TiSiC2 [P3m1] by DFT-LDA → lowest optical phonon at the zone centre (negative if imaginary) 206.4 cm⁻¹
IrLaSi2 [Cmcm] by r2SCAN meta-GGA → density 8.26 g/cm³, energy above competing phases -5 meV/atom, cohesive energy 6.11 eV/atom, states at Fermi level 0.46 per eV per atom
Hf2LaKO6 [I-42m] by r2SCAN meta-GGA → hole mass (harmonic mean over directions) 1.285 m_e
Be [P63/mmc] by RPBE → density of states within about 0.2 eV of the Fermi level 0.059 states/eV per atom
BN [F-43m], +1% (111) biaxial strain by DFT (PBE) → hole mass (harmonic mean over directions) 0.522 m_e, energy relative to the unstrained cell 3.707 meV/atom, mean in-plane stress, positive in tension 9.744 GPa
MoNbLiO6 [P-421m] by r²SCAN with independent particles and HSE06's gap → electronic permittivity by independent particles 5.38, Abbe number 17.8, spread of the onset of absorption between polarisations 0.01 eV, absorption coefficient at 589 nm 0.00 per μm
CaLi2SiO4 [I-42m] by DFT (PBEsol) → density 2.972 g/cm³, mean distance to the nearest neighbour 1.817 Å, lattice constant a 5.033 Å, lattice constant c 6.441 Å, mean distance from the Si site to its 4 nearest neighbours 1.650 Å [experiment: a = 5.047, c = 6.486 Å (diffraction)]
AlCdBa2Si2 [Pmm2] by r2SCAN meta-GGA → formation energy -0.4 eV/atom
Na3TbCd2Pb2 [Fmm2] by PBEsol, Reuss's bound at 300 K → Reuss bulk modulus at 300 K by PBEsol 31.8 GPa
Au4PdEu [R3m] by r2SCAN meta-GGA → density 14.79 g/cm³, energy above competing phases -34 meV/atom, cohesive energy 3.88 eV/atom, states at Fermi level 0.40 per eV per atom
beta-GaSe, two-dimensional crystal, 1-layer-thick film by PBE+D3(BJ) → cleavage energy 0.3 J/m2
ZnGeN2 [R3m] by DFT (PBEsol) → bulk modulus 164 GPa